Ionization energy
- phosphorus (P): 10.49 eV
- magnesium (Mg): 7.65 eV